DFT results

Compound & Symmetry & System & Functional & Result & measured \\
\hline
ordered Ba$_{0.25}$Sr$_{0.75}$O & Cmmm & vanadium dopant on a Sr site, site 2b at 0.5 0 0, in the growth that favours it most & r2SCAN with HSE06 band edges & formation energy in the +3 charge state with the Fermi level at the valence band maximum -6.14 eV; formation energy in the +2 charge state with the Fermi level at the valence band maximum -4.23 eV; formation energy in the +1 charge state with the Fermi level at the valence band maximum -1.39 eV; formation energy in the 0 charge state with the Fermi level at the valence band maximum 1.87 eV & - \\
ordered ZnTe$_{0.25}$Se$_{0.5}$S$_{0.25}$ & I$\bar{4}$2m & - & r2SCAN & shear modulus G 30.0 GPa; tensile modulus 77.8 GPa; Poisson ratio (ν) 0.30; density 5.17 g cm⁻³; bulk modulus B 63.4 GPa; universal anisotropy index A^U 0.80 & - \\
LaEu$_2$Rh & Cmcm & - & r2SCAN & nearest-neighbour La–Rh distance 2.69 Å; nearest-neighbour Eu–Rh distance 3.15 Å & - \\
Li$_5$SbO$_5$ & C2/m & hole transport & HSE06 with spin–orbit coupling & thermopower S with 1e+18 carriers/cm³ at 900 K 848 μV/K; thermopower S with 1e+19 carriers/cm³ at 900 K 650 μV/K; thermopower S with 1e+20 carriers/cm³ at 900 K 452 μV/K; thermopower S with 1e+21 carriers/cm³ at 900 K 259 μV/K & - \\
NaGaW2O8 & P2/c & - & r2SCAN & EFG V$_{zz}$ (Na) -0.76 ×10²¹ V/m²; EFG asymmetry (Na) 0.01; modulus of the sodium nuclear quadrupole coupling e²Qq/h 1.92 MHz; highest zero-field quadrupole resonance frequency of the Na nuclei 0.961 MHz; EFG V$_{zz}$ (Ga) -2.43 ×10²¹ V/m²; EFG asymmetry (Ga) 0.68 & - \\
LaRuSi & P4/nmm & - & r2SCAN & volume 21.6 Å³ per atom & volume 20.92 Å³/atom (diffraction) \\
Sc3Te4 & Pbam & - & HSE06 & computed E$_{gap}$ 0.00 eV & - \\
PbCd$_2$Se$_3$ & Imm2 & - & r2SCAN & electron band mass 0.40 m0 & - \\